[r²SCAN shifted to the HSE06 gap] Li2NpHfO6 (P21/c): n (λ = 589 nm, E at 5° to a) = 2.14, refractive index n for 589 nm light polarised almost normal to the a–b plane = 2.15, index of refraction for b-polarized light (589 nm) = 2.16
[optPBE-vdW] Cs₂KMoBr₆ (Fm3̄m): net spin moment = 0.30 μ_B/atom
[r²SCAN+U] copper niobate (P1̄): Nb–O nearest-neighbor distance = 1.79 Å, Cu–O nearest-neighbor distance = 1.96 Å
[r2SCAN meta-GGA] Sc3Rh4Ge (P4/mmm): shear modulus μ = 49.5 GPa, modulus of elasticity in tension = 135 GPa, ν = 0.36, ρ_calc = 8.20 g/cc, hydrostatic bulk modulus = 166 GPa, A^U = 0.71
[HSE06 hybrid DFT] Zn₂Ge₃O₈ (P4₃32), (210) face, terminated by O (out of 4 O), with O, half a layer of Zn, Ge₂O₃, 3 O (out of 4 O) and 2 Zn beneath, from the bulk band edges: CBM depth below vacuum = 4.41 eV
[PET-OMat-S (machine-learned potential)] Ni₃Sn₂Bi (Cmcm): average volume per atom = 18.1 A^3/atom
[r2SCAN meta-GGA] strontium nitride (C2/m): CBM effective mass = 0.28 m_0
[r2SCAN meta-GGA] Pd₈AlBi₂ (C2/m): 400–700 nm absorption cross section per volume of a sphere in water in the small-particle limit = 19 μm²/μm³, 700–1350 nm absorption cross section per volume of a sphere in water in the small-particle limit = 4.3 μm²/μm³
[r2SCAN meta-GGA] Ca₅In₂N₄ (Cmce), (001) face, In-terminated, with Ca beneath: surface energy γ = 0.86 J/m^2
[r²SCAN+rVV10] Cs₃Sb₂Br₆Cl₃ (P3̄m1): hull distance = 0.0 meV/atom, E_coh = 2.96 eV/atom, ρ_calc = 4.19 g/cc, formation energy E_f calculated with spin–orbit coupling (SOC) = -1.468 eV/atom
[r²SCAN+rVV10] C₁₆H₂₈Cu₄I₄N₄O₂S₂ (P1̄): incompressibility = 14 GPa
[r2SCAN meta-GGA] La2MgIr2Al (Ibam): wavelength of the reflectance dip = 560 nm, reflectance at the dip minimum = 46 %
[r2SCAN meta-GGA] Mg2GaCr3S8 (R-3m): mean energy of the filled sulfur 3p states measured from the valence band edge = -2.37 eV
[r2SCAN meta-GGA] V2WMn (F-43m): CIE 1976 lightness = 84, CIE a* = -2, color parameter b* = 5, chroma C* = 5
[HSE06 hybrid DFT] strontium nitrate (Pa3̄): polycrystalline shear modulus G = 11.1 GPa, orientation-averaged Young's modulus = 29.8 GPa, aggregate Poisson's ratio = 0.341, C11 = 40.7 GPa, C12 = 26.3 GPa, C13 = 26.3 GPa; vs lab value: shear modulus 13.8 GPa (298 K, Hill average of single-crystal elastic constants), Young's modulus 36 GPa (298 K, Hill average of single-crystal elastic constants), Poisson's ratio 0.347 (293 K, Hill average of single-crystal elastic constants), C11 42.55 GPa (cubic, single crystal, 293 K), C12 29.21 GPa (293 K, ultrasonic)
[r²SCAN+rVV10] orthorhombic CuSe₂(101)/tetragonal CuAlTe₂(110) junction: shortest interatomic distance across the interface = 2.35 Å, potential step due to the interface dipole = 0.219 eV
[DFT (PBEsol)] BeZn₅S₆ (P3m1): C13 = 47.20 GPa, C33 = 164.0 GPa, C44 = 30.82 GPa, Hill-averaged Poisson ratio = 0.304, longitudinal wave speed cL in a polycrystal = 5.699 km s⁻¹, polycrystalline shear wave velocity = 3.021 km s⁻¹
[DFT (PBEsol)] tantalum diarsenide, film with its surfaces parallel to the (101) planes, ca. 10 Å thick: electronic density of states near the Fermi level (within about 0.2 eV) = 0.479 states/eV per atom
[r2SCAN meta-GGA] CaLaCuSn (F4̄3m): ε2 at 3 eV excluding the intraband (Drude) term = 8.5, ε2 at 5 eV excluding the intraband (Drude) term = 6.1
[DFT (PBEsol)] MgLaAg₂ (R3̄m): lowest zone-center optical phonon frequency (negative if imaginary) = 86.77 cm^-1
[r2SCAN meta-GGA] Sc₄In₃N₇ (Immm): E_form = -1.19 eV/atom
[PBE0] HfSiO4 (I41/amd), Si on Hf's site next to interstitial H: (+2/+1) thermodynamic transition level above the valence band edge = 0.72 eV, (+1/-1) thermodynamic transition level above the valence band edge = 4.35 eV
[r²SCAN shifted to the HSE06 gap] Fr3(SO4)2 (C2/m): index of refraction at 589 nm for light polarized 18° from the c-axis = 1.43, index of refraction for b-polarized light (589 nm) = 1.64, n (λ = 589 nm, E at 45° to a) = 1.71
[MACE-MPA-0 (machine-learned potential)] In₆N₂P₃As (P3m1): lowest zone-center optical phonon frequency (negative if imaginary) = 27.60 cm^-1